First-principles data

* BiNiY4 (space group P21/m, no. 11): DFT (r2SCAN) E_f -0.48 eV per atom
* C30H24CdN4O8 (space group P-1): r²SCAN+rVV10 bulk modulus B 18 GPa
* Cu2CdSiSeS3 (space group Cm), F on S's site, site 4b at 0.36 0.28 0.23, in the growth that favours it most: r²SCAN with HSE06 band edges (remark: further charges may be stable) defect formation energy at the valence band maximum (q = +1) 0.38 eV, defect formation energy at the valence band maximum (q = 0) 2.22 eV, defect formation energy at the valence band maximum (q = -1) 4.05 eV, defect formation energy at the valence band maximum (q = -2) 6.41 eV, defect formation energy at the valence band maximum (q = -3) 9.19 eV
* AlPt2Rh8 (space group C2/m, no. 12): DFT (r2SCAN) Rh 4d partial density of states at the Fermi level per eV per Rh atom 1.25, Pt 5d partial density of states at the Fermi level per eV per Pt atom 0.90, Al 3p partial density of states at the Fermi level per eV per Al atom 0.12
* ScSe2 (space group C2/m, no. 12): DFT (r2SCAN) bulk modulus B 44 GPa
* CaLa2NSb (space group P4/mmm, no. 123): r²SCAN+rVV10 Drude plasma energy ħΩ_p 4.39 eV, root-mean-square Fermi velocity 5.45 ×10⁵ m/s, electrical resistivity times electron MFP 14.6 ×10⁻¹⁶ Ω m², lowest free-carrier plasma energy 4.31 eV, highest plasma frequency ω_p in any direction 4.54 eV, ρλ along the most favorable axis 14.0 ×10⁻¹⁶ Ω m²
* Ge5Si7 (space group P-4m2, no. 115), neutral Ge on the Si site (site 2 of 4), supercell of 48 atoms: hybrid DFT (HSE06) calculated maximum gap around the Fermi energy 0.976 eV, calculated energy separation between the highest filled and lowest empty states 0.976 eV
* AuGeLa4N (space group Cmcm, no. 63): DFT (r2SCAN) E_f -0.99 eV per atom
* ScCuZn2 (space group F-43m): DFT (r2SCAN) electronic DOS at the Fermi energy 0.36 per eV per atom
* NiO8P2Sr (space group C2/m, no. 12): r²SCAN+U elastic stiffness constant C11 142 GPa, elastic stiffness constant C12 52.6 GPa, elastic stiffness constant C13 30.4 GPa, elastic stiffness constant C22 260 GPa, elastic stiffness constant C23 67.2 GPa, elastic stiffness constant C33 139 GPa
* C24H12B2N4S4 (space group P-1), at 2 GPa: HSE06+D3(BJ) calculated min. direct gap 1.208 eV
* Zn4OTe3 (space group P-43m), +1.5% biaxial strain in the (001) plane: AM05 elastic strain energy 1.807 meV/atom, average in-plane normal stress (+ tensile, − compressive) 0.890 GPa
* amorphous O-Ta (28.6 at.% Ta, balance O), electrons trapped by the film itself, site-averaged: hybrid DFT (HSE06) (remark: this method failed its lab check; a learned potential made the glass) acceptor ionization energy (-1/0) 4.60 eV, (-1/0) acceptor level below the conduction band 0.28 eV, (-2/-1) double acceptor level above the valence band 4.71 eV, (-2/-1) double acceptor level below the conduction band 0.18 eV, (-2/0) transition level above the valence band 4.65 eV, (-2/0) transition level below the conduction band 0.23 eV
* smithsonite (zinc carbonate) (space group R-3c, no. 167): HSEsol calculated band gap 5.81 eV
* Ge2Li5Zn2 (space group P-3m1, no. 164): DFT (r2SCAN) average volume per atom 14.2 Å^3/atom
* Ga2Si2Sr (space group P-3m1, no. 164): DFT (r2SCAN) width of the photon-energy range with hyperbolic dispersion 0.08 eV, mean interband ε″ (800–2500 nm) 7.1
* Co10GeB3 (space group Fm-3m), dilute Zn solute: DFT (r2SCAN) heat of solution of zinc on the germanium sublattice 0.28 eV, heat of solution of zinc on the germanium sublattice at the solubility limit 0.39 eV, relaxation volume of Zn on the Ge site 1.7 Å³
* titanite-type CaO5Si2: DFT (r2SCAN) shear modulus μ 76.5 GPa, elastic modulus (E) 201 GPa, ν 0.32, ρ_calc 3.64 g/cm3, bulk modulus −V(∂P/∂V) 175 GPa, universal anisotropy index A^U 4.3; vs expt.: bulk modulus = 178.2 GPa (single crystal, single-crystal X-ray diffraction to 5.9 GPa)
* SnO2 (space group C2/m): hybrid DFT (HSE06) (remark: without LO-TO splitting) maximum zone-center phonon frequency (no LO-TO splitting) 768 cm^-1; vs expt.: SnO2 (rutile, P42/mnm): highest zone-centre phonon = 779.2 cm⁻¹ (powder, Raman)
* AsCuLa (space group P63/mmc, no. 194): DFT (r2SCAN) CIELAB lightness L* 73, colour parameter a* -2, color parameter b* 9, C* 9
* AgTi5 (space group Cmmm, no. 65): DFT (r2SCAN) average Bader volume per Ag atom 26.3 Å³
* CoPtRuV (space group Pmmm, no. 47): DFT (r2SCAN) elastic stiffness constant C11 314 GPa, elastic stiffness constant C12 170 GPa, elastic stiffness constant C13 164 GPa, elastic stiffness constant C22 321 GPa, elastic stiffness constant C23 152 GPa, elastic stiffness constant C33 350 GPa
* Cu2In2Te3S (space group C2): hybrid DFT (HSE06) average volume per atom 28.1 Å^3/atom
* Nd2Zr2O7 (space group Fd-3m), at 300 K: DFT (r2SCAN) frequency at which the normalised accumulated lattice thermal conductivity reaches 50% 52 cm^-1, frequency at which the normalised accumulated lattice thermal conductivity reaches 90% 258 cm^-1